melt-quenched amorphous TiO2-Al2O3-TeO2 (molar ratio 65.2:8.7:26.1)
functional: r²SCAN with HSE06's shift
remark: a learned potential made the glass
computed optical band gap Eg from the Tauc plot: 3.721 eV
refractive index n at λ = 633 nm: 2.237

YSeF (space group C2/m, #12)
functional: r²SCAN+D3(BJ)-ATM
atomic volume: 21.0 A^3/atom
experimental value: YSeF (Pnma): volume 21.28 Å³/atom (diffraction)

BiIn2NiPd (space group P3m1, #156), (10-10) plane strained biaxially by +2.25%
functional: HSE
computed band gap: 0.00 eV

In2ZnSe4 (space group P-42m, #111)
functional: r²SCAN+D4
enthalpy of formation: -0.75 eV/atom

AuLaS2 (space group Pmma, #51), neutral native S interstitial (S_i), 32 atoms/cell
functional: B3LYP
computed largest eigenvalue gap in the neighborhood of the Fermi level: 1.398 eV
computed gap between the highest occupied and lowest unoccupied levels: 1.398 eV

Sc2Ti4C3 (space group C2/m)
functional: PET-MAD-S 1.6 (machine-learned potential)
remark: without LO-TO splitting
highest optical phonon frequency at Γ: 622 1/cm

Fm-3m LaTe (100)/R-3m TlBiTe2 (10-14) interface
functional: r²SCAN+rVV10
minimum interfacial distance: 3.32 Å
interface dipole barrier: -1.01 eV

SnAgPtRh (space group F-43m, #216)
functional: r²SCAN
Fermi-level DOS projected onto Rh 4d orbitals (per eV per Rh atom): 1.21
Fermi-level DOS projected onto Pt 5d orbitals (per eV per Pt atom): 0.48
Fermi-level DOS projected onto Ag 4d orbitals (per eV per Ag atom): 0.058
Fermi-level DOS projected onto Sn 5s orbitals (per eV per Sn atom): 0.049
Fermi-level DOS projected onto Sn 5p orbitals (per eV per Sn atom): 0.44

GaAs, O-H pair (O_As–H_i)
functional: HSE
E_bind (p-type limit, EF = Ev, positive means attraction): 0.86 eV
E_bind (EF = Ev + Eg/2, positive means attraction): 1.44 eV
E_bind (neutral defects, positive means attraction): 2.48 eV

wurtzite BeO, vacancy-vacancy pair (VBe–VBe)
functional: HSE
remark: v_Be–v_Be can rearrange into a lower defect
E_bind ((V_Be–V_Be)⁰ from V_Be⁰ + V_Be⁰, positive means attraction): 0.77 eV
E_bind ((V_Be–V_Be)⁻¹ from V_Be⁻¹ + V_Be⁰, positive means attraction): 0.72 eV
E_bind ((V_Be–V_Be)⁻² from V_Be⁻¹ + V_Be⁻¹, positive means attraction): 0.08 eV

rocksalt ScS
functional: PET-MAD-S 1.6 (machine-learned potential)
remark: without LO-TO splitting
highest optical phonon frequency at Γ: 324 1/cm

CoLaF7 (space group P21/c, #14)
functional: r²SCAN+U
per-atom electron population of the occupied F(2p) states: 5.5
VBM-referenced center of mass of the occupied F 2p partial DOS: -1.81 eV